Computed values

| formula | space group | system | method | remark | result | experimental value |
|---|---|---|---|---|---|---|
| nickel oxalate | P2₁/c, No. 14 | at 600 kelvin | r2SCAN+U | - | third- to second-order force ratio F_3/F_2 in percent at classical thermal displacements 17; percentage contribution of four-phonon processes to the scattering of heat-carrying phonons 20; 100 × κ_C/(κ_P + κ_C) 12 | - |
| MgAuBi | F-43m, No. 216 | - | r2SCAN+rVV10 | - | cell volume per atom 24.1 Å³ per atom | - |
| RuPt6Zn | P4/mmm | - | r2SCAN | - | magnon energy bandwidth 777 meV | - |
| PtAu5 | Cmmm | - | r2SCAN | - | average Bader volume per Pt atom 17.3 Å3; average Bader volume per Au atom 17.3 Å3 | - |
| magnesium telluride | R3m, No. 160 | n-type conduction | r2SCAN with spin–orbit coupling | - | peak thermoelectric power factor per relaxation time at 300 K 13 ×10¹⁰ W/(m K² s); peak thermoelectric power factor per relaxation time at 600 K 43 ×10¹⁰ W/(m K² s); peak thermoelectric power factor per relaxation time at 900 K 79 ×10¹⁰ W/(m K² s) | - |
| SrPdSn₂Si | I4mm, No. 107 | - | HSE12s | - | cell volume per atom 23.3 Å³ per atom | - |
| ordered KMgAs₀.₅P₀.₅ | P4mm, No. 99 | C substituting for P | r2SCAN+rVV10 with HSE06 band edges | - | number of singly occupied orbitals in the +1 charge state 2; number of singly occupied orbitals in the 0 charge state 1; number of singly occupied orbitals in the -1 charge state 0.00 | - |
| Nb₅Pd₄P₄(001) surface | I4/m, No. 87 | Nb₅Pd₄P₄-terminated, with Nb₅Pd₄P₄ beneath | r2SCAN | - | surface energy 2.13 J/m^2 | - |
| Mg₄IrSn | P-1, No. 2 | - | r2SCAN | - | average Bader volume per Mg atom 8.3 Å3; average Bader volume per Ir atom 41.2 Å3; average Bader volume per Sn atom 57.2 Å3 | - |
| Ca2ZnN2 | I4/mmm | interstitial N | HSE06 | - | E(+1/0) - E_VBM 0.50 eV; donor ionization energy (+1/0) 1.15 eV; acceptor ionization energy (0/-1) 1.11 eV; E_CBM - E(0/-1) 0.53 eV | - |
| LaAlO₃(0001) [R-3c]/TiO₂(101) [P4₂/mnm] heterojunction | - | - | r2SCAN+rVV10 with HSE06 band edges | - | valence band offset E_v(LaAlO₃) − E_v(TiO₂) -0.629 eV; conduction band offset E_c(LaAlO₃) − E_c(TiO₂) 1.24 eV | - |
| ordered InSb₀.₅As₀.₅ | P-4m2, No. 115 | - | r2SCAN+rVV10 | - | net spin moment 0.00 μ_B/atom | - |
| La₂Ni₉Al | Cmmm, No. 65 | - | r2SCAN | - | D(E_F) 0.70 per eV per atom | - |
| TlCdCo₂Br₈ | P-1, No. 2 | - | r2SCAN+U+rVV10 | - | E_f -0.66 eV per atom | - |
| film of Ba₃P₂O₈(0001) [R-3m] on ScAl₃N₄(010) [Cm] [wurtzite (11-20)] | - | - | r2SCAN+rVV10 | - | ideal work of separation (W_sep) 0.819 J/m^2; shortest interatomic distance across the interface 1.92 Å; interface dipole barrier -1.97 eV | - |
| LaPd2AlSn | P4/nmm | - | r2SCAN | - | real part of the dielectric function at 633 nm -11; imaginary part of the dielectric constant at a wavelength of 633 nm 13 | - |
| ordered FeCo₂Al₀.₅Ga₀.₅ | P4/nmm, No. 129 | superlattice period 2 + 2 | PBEsol+SOC | - | computed energy band gap 0.00 eV | - |
| Zn₂(O₂)F₄ | C2/m, No. 12 | - | r2SCAN+rVV10 shifted to the HSE06 gap | - | energy at which direct absorption first reaches 1 per micrometre 5.08 eV; computed absorption onset energy minus bandgap 0.07 eV; energy at which direct absorption first reaches 10 per micrometre 5.12 eV; α at 589 nm (direct transitions only) 0.00 per μm; theoretical maximum power conversion efficiency of a 0.5 μm thick solar cell from direct absorption 0.0 % | - |
| Ti₂SiC MAX phase | - | - | r2SCAN | - | shear modulus μ 129 GPa; Young's modulus 311 GPa | - |
| amorphous Hf0.54Al0.46O0.71N0.71 | - | - | r2SCAN+rVV10 | a learned potential made the glass; this method failed its lab check; its conductivities tend to be low | thermal conductivity at 300 K from Allen-Feldman theory 0.791 W/mK; thermal diffusivity D at T = 300 K 0.330 mm²/s | - |
| γ''-NbNi₃ | - | uniaxially strained by -0.5% along [110] | PBEsol | - | cell volume per atom 11.9 Å³ per atom | unstrained NbNi3 (I4/mmm): volume = 12.14 Å³/atom (diffraction) |
| TaSe | P2₁/m, No. 11 | - | r2SCAN+rVV10 | - | density 10.81 g cm⁻³; energy relative to the most stable decomposition products 21 meV/atom; E_coh per atom 6.25 eV per atom; DOS at the Fermi level 0.21 per eV per atom | - |
| Zr₂Ta₂NbCo | C2/m, No. 12 | uniaxially strained by +2% along [001] | LDA | - | computed energy band gap 0.00 eV | - |
| MgHf₂Au₂ | P4/mbm, No. 127 | - | r2SCAN | - | (ρλ)_max (worst transport axis) 31.5 ×10⁻¹⁶ Ω m² | - |